Simulation summary

When Ba5Bi5Sb2 [C2/m] is calculated with r²SCAN+rVV10, the Ba 5p PDOS per atom integrated over occupied states is 6.0, the EF-referenced center of mass of the occupied Ba 5p partial DOS is -14.13 eV, the Bi 6s PDOS per atom integrated over occupied states is 1.9, the EF-referenced center of mass of the occupied Bi 6s partial DOS is -10.64 eV, the Bi 6p PDOS per atom integrated over occupied states is 4.0 and the EF-referenced center of mass of the occupied Bi 6p partial DOS is -2.07 eV.

When monoclinic Pd-Ag compound Pd₃Ag₈ [C2/m, No. 12] is calculated with r2SCAN meta-GGA, the ε2 at 0.5 eV excluding the intraband (Drude) term is 60, the ε2 at 0.75 eV excluding the intraband (Drude) term is 32, the ε2 at 1 eV excluding the intraband (Drude) term is 9.7, the ε2 at 1.25 eV excluding the intraband (Drude) term is 6.7, the ε2 at 1.5 eV excluding the intraband (Drude) term is 8.3 and the ε2 at 2 eV excluding the intraband (Drude) term is 10.

We ran r2SCAN meta-GGA on orthorhombic Y₄BS₃ [Cmmm, No. 65] and found that its ρ × λ (worst axis) is 27.1 ×10⁻¹⁶ Ω m².

We ran r2SCAN meta-GGA on wurtz-kesterite Cu₂ZnSiS₄ (under biaxial strain of -1.2% in the (100) plane) and found that its lowest zone-centre optic mode frequency (negative when imaginary) is 69.11 cm^-1, its average electronic part of the relative permittivity is 6.764 and its directionally averaged long-wavelength refractive index is 2.601.

When monoclinic V-Fe-Co compound V₃Fe₂Co₃ [Pm, No. 6] is calculated with SevenNet-l3i5 (machine-learned potential), the cell volume per atom is 11 Å^3/atom.

When CuAgP4 [P-1] is calculated with r2SCAN meta-GGA, the shear modulus of elasticity is 39 GPa and the E is 101 GPa.

We ran r2SCAN meta-GGA on rhombohedral Ca₃TiNb₃N₈ (calcium titanium niobium nitride) [R3̄m, No. 166] and found that its Ca-site Vzz is -3.46 ×10²¹ V/m², its Ca quadrupolar asymmetry parameter ηQ is 0.09, its absolute value of eQV_zz/h at the calcium nucleus is 3.41 MHz, its maximum calcium nuclear quadrupole resonance (NQR) frequency is 0.731 MHz, its Ti-site Vzz is -0.28 ×10²¹ V/m² and its Ti quadrupolar asymmetry parameter ηQ is 0.00.

We ran HSE06 hybrid DFT on trigonal InAl₃P₃N [P3m1, No. 156] and found that its calculated band gap is 0.3 eV.

When orthorhombic RbFe₂Te₃ (rubidium iron telluride) [Cmcm, No. 63] is calculated with r²SCAN+rVV10, the single-crystal elastic constant C44 is 5.5 GPa, the single-crystal elastic constant C55 is 16.7 GPa and the single-crystal elastic constant C66 is 12.8 GPa.

We ran r2SCAN meta-GGA on tetragonal Pd-In-Al compound Pd₅InAl₂ [I4/mmm, No. 139] and found that its lightness in the CIE L*a*b* color space is 81, its a* value is 0.00, its CIELAB b* is 12 and its C*ab is 12.

When Fm-3m TbTe(100) on C2/c LiTa3O8(010) is calculated with r²SCAN+rVV10, the minimum atom–atom distance between film and substrate is 2.19 Å and the interface dipole potential step ΔV is -1.00 eV.

We ran r²SCAN+rVV10 on Cs2Li2USe4 [C2/m] and found that its energy above the convex hull is 0.0 meV/atom, its cohesive energy of the solid is 3.98 eV per atom, its theoretical density is 5.29 g cm⁻³ and its E_form (SOC) is -1.576 eV per atom.

We ran r2SCAN meta-GGA on rhombohedral KTe₃O₆F [R3̄, No. 148] (T = 300 K) and found that its lattice contribution to the thermal conductivity is 1.1 W/(m K), its lattice thermal conductivity κl in the absence of isotopic disorder is 1.1 W/(m K), its lattice thermal conductivity at a grain size of 100 nm is 1.0 W/(m K), its lattice heat diffusivity is 0.53 mm²/s, its ρc_v is 2.04 MJ/(m³ K) and its heat-capacity-weighted anharmonic linewidth-to-frequency ratio in percent is 5.5.

When interstitial Cu in α-MoO3 [Pnma] (in equilibrium with the phases into which the crystal would decompose) is calculated with r²SCAN+rVV10 with HSE06 band edges (remark: further charges may be stable), the E_form at the VBM (q = +3) is -3.15 eV, the E_form at the VBM (q = +2) is -2.70 eV, the E_form at the VBM (q = +1) is -0.84 eV and the E_form at the VBM (q = 0) is 2.32 eV.

We ran r2SCAN meta-GGA on langasite-type La₃Ga₅ZrO₁₄ and found that its phonon free energy at 50 K is 63 meV/atom, its phonon free energy at 100 K is 61 meV/atom, its phonon free energy at 200 K is 51 meV/atom, its phonon free energy at 298 K is 32 meV/atom, its phonon free energy at 600 K is -61 meV/atom and its phonon free energy at 1000 K is -240 meV/atom.

We ran r2SCAN meta-GGA on trigonal SrBiSbO₆ [P3̄1c, No. 163] and found that its dω_max/dP is 5.4 cm-1/GPa, its Grüneisen parameter of the highest-frequency mode is 0.68, its minimum of −∂ln ωi/∂ln V over modes with ωi ≥ 50 cm-1 is -0.73 and its bulk modulus B is 81 GPa.

When C18H14O2Se2 [P-1] (+0.75% biaxial strain in the (010) plane) is calculated with HSE06+D3(BJ), the calculated min. direct gap is 1.524 eV.

We ran vdW-DF2 on tetragonal Nd₄InSbS₉ [P4₃2₁2, No. 96] and found that its cell volume per atom is 26 Å^3/atom. In experiments on it, the volume is 23.53 Å³/atom (293 K, diffraction).

When holes in C6H16O4SSn [P-1] is calculated with r²SCAN + spin-orbit coupling (remark: The holes are so heavy that they may hop rather than move in bands, which the calculation assumes), the maximum S²σ/τ at room temperature is 4.7 ×10¹⁰ W/(m K² s), the maximum S²σ/τ at 600 K is 5.8 ×10¹⁰ W/(m K² s) and the maximum S²σ/τ at 900 K is 5.9 ×10¹⁰ W/(m K² s).

When tetragonal Pd-Au compound PdAu₂ [I4/mmm, No. 139] is calculated with r2SCAN meta-GGA, the shear modulus of elasticity is 28.0 GPa, the E is 79.5 GPa, the Poisson ratio (ν) is 0.42, the theoretical density is 16.7 g cm⁻³, the bulk modulus −V(∂P/∂V) is 163 GPa and the universal anisotropy index A^U is 3.6.

When triclinic TlBaFe₂Br₈ (thallium barium iron bromide) [P1, No. 1] is calculated with r²SCAN+U+rVV10 shifted to the HSE06 gap, the calculated absorption onset energy minus bandgap is 0.04 eV, the direct absorption edge (α = 10 μm⁻¹) is 3.15 eV, the direct absorption coefficient at 589 nm is 0.71 per μm and the ideal solar conversion efficiency of a 0.5 micron thick PV cell without phonon-assisted absorption is 20.0 %.

We ran r²SCAN+rVV10 on the cubic BN(110)/cuprite Cu₂O(110) interface and found that its work of separation is 1.58 J/m², its minimum atom–atom distance between film and substrate is 1.53 Å and its interface dipole potential step ΔV is 1.02 eV.

We ran r²SCAN shifted to the HSE06 gap on rhombohedral NaRuO₃ (sodium ruthenium oxide) [R3̄, No. 148] and found that its refractive index n (λ → ∞) is 2.51, its electronic contribution to the dielectric constant is 6.28, its optical constant n at 589 nm is 2.91, its long-wavelength Δn is 0.523, its birefringence value (Δn) at λ = 589 nm is 0.801 and its direct absorption edge (α = 1 μm⁻¹) is 2.35 eV.

When Sn on the Bi site (Sn_Bi) in orthorhombic Bi₄Se₃S₃ [Pmc2₁, No. 26] (lattice site 2a (0 0.09 0), growth environment most favourable for its incorporation) is calculated with r²SCAN+rVV10 with HSE06 band edges (remark: further charges may be stable), the E_form at the VBM (q = +1) is 0.01 eV, the E_form at the VBM (q = 0) is 0.71 eV and the E_form at the VBM (q = -1) is 1.38 eV.